Calculated properties

Zr2Ir3Si5 (Ibam) | r²SCAN | L* value: 74 | a* value: 1 | CIELAB b* (+ yellow, − blue): 2 | C* value in CIELAB color space: 2
tetragonal LaIn2O4I (P4/mmm, #123) | GGA-PBEsol (remark: doubtful: the cell is unstable against strain in DFT) | elastic modulus C11: 167.7 GPa | elastic modulus C12: 76.68 GPa | elastic modulus C13: 23.22 GPa | elastic modulus C33: 76.54 GPa | elastic modulus C44: -37.07 GPa
V6IrAu (Pm-3) | r²SCAN | V-site μ_spin magnitude (incl. SOC): 0.45 Bohr magnetons
tetragonal BaMg4Ge2 (P42/mnm, #136) | r²SCAN | unscreened free-carrier plasma energy ħω_p: 2.93 eV | lowest principal unscreened plasma frequency: 2.59 eV | lowest volume plasmon energy E_p: 11.81 eV | fraction of incident sunlight absorbed by an opaque specimen: 45 % | luminous transmittance T_lum for a 10 nm thin film: 19 % | width of the photon-energy range with hyperbolic dispersion: 0.00 eV
tetragonal TiCu2Al (P4mm, #99), neutral missing Al atom (site 2 of 3), 48-atom cell, chemical potentials of the pure elements | GGA-PBEsol (remark: doubtful) | defect formation enthalpy ΔH_f: 0.6 eV
orthorhombic SrCuMnSe3 (Cmcm, #63) | r²SCAN | electric field gradient V_zz at Sr: 0.41 ×10²¹ V/m² | asymmetry parameter η of the Sr EFG tensor: 0.31 | magnitude of C_Q(Sr): 3.00 MHz | max. NQR freq. (Sr): 0.496 MHz | electric field gradient V_zz at Cu: -0.71 ×10²¹ V/m² | asymmetry parameter η of the Cu EFG tensor: 0.15
orthorhombic MnCo3Zn (Cmcm, #63) | r²SCAN | bulk modulus K: 160 GPa
BaTi5O11 (P21/c), F on O's site, site 4e at 0.21 0.57 0.67 | r2SCAN with HSE06 band edges (remark: further charges may be stable) | ZPL energy for hole capture by the 0 charge state: 3.67 eV | relaxation energy for hole capture in charge state 0: 0.90 eV | average vibrational quantum for hole capture by a center of charge 0: 75 meV | lower bound on the Huang–Rhys factor S for hole capture in charge state 0: 11.9 | classical barrier for nonradiative hole capture in charge state 0: 2.15 eV | emission maximum assuming radiative hole capture by a center of charge 0: 2.78 eV
YRhAs (P-62m) | r²SCAN | electric field gradient V_zz at Y: 1.76 ×10²¹ V/m² | asymmetry parameter η of the Y EFG tensor: 0.25 | electric field gradient V_zz at Rh: -2.88 ×10²¹ V/m² | asymmetry parameter η of the Rh EFG tensor: 0.63
tetragonal ScCo4Ga3 (P4/mmm, #123) | r²SCAN | maximum local spin magnetic moment μ_spin within a sphere: 0.89 Bohr magnetons | stabilization energy of the best altermagnetic state over the best competing magnetic state: -52 meV per magnetic atom
rhombohedral MgZrN2 (R-3m, #166), O-on-N substitution | HSE (remark: further charges may be stable) | (+1/0) donor level above the valence band: 2.04 eV | (+1/0) donor level below the conduction band: 0.00 eV
orthorhombic RhIrGe2 (Pmn21, #31) | r²SCAN | formation energy from the elements: -0.5 eV per atom
rhombohedral Li2WO4 (R-3, #148) | r2SCAN+rVV10 | atomic volume: 13 Å³/atom; vs experimental value: volume 13.61 Å³/atom (diffraction)
amorphous Si3N4, P on Si's site, mean over sites | HSE (remark: this method missed its lab check in oxides; a learned potential made the glass; only 3 of 6 sites gave a value) | 0 → +1 charge transition level above the valence band top, atoms fixed in the relaxed structure of charge state 0: 0.71 eV | energy separation from the vertical 0 → +1 level up to the conduction band edge: 3.57 eV | 0 → -1 charge transition level above the valence band top, atoms fixed in the relaxed structure of charge state 0: 3.69 eV | energy separation from the vertical 0 → -1 level up to the conduction band edge: 0.58 eV | -1 → 0 charge transition level above the valence band top, atoms fixed in the relaxed structure of charge state -1: 0.73 eV | energy separation from the vertical -1 → 0 level up to the conduction band edge: 3.61 eV
triclinic Si2Te3 (P1, #1), temperature: 300 | derived from AMSET without the carriers' screening of phonons (r2SCAN's bands fitted to HSE06's, with spin-orbit coupling), and from the phonons' Boltzmann equation (r2SCAN+rVV10) | figure of merit zT at 600 K and optimal electron doping, with κ_l scaled from its 300 K value: 0.51
rhombohedral La2YZn2Ga2 (R-3m, #166) | r²SCAN | volume-normalized absorption cross section of a small nanosphere in water (400–700 nm): 15 μm²/μm³ | volume-normalized absorption cross section of a small nanosphere in water (700–1350 nm): 3.5 μm²/μm³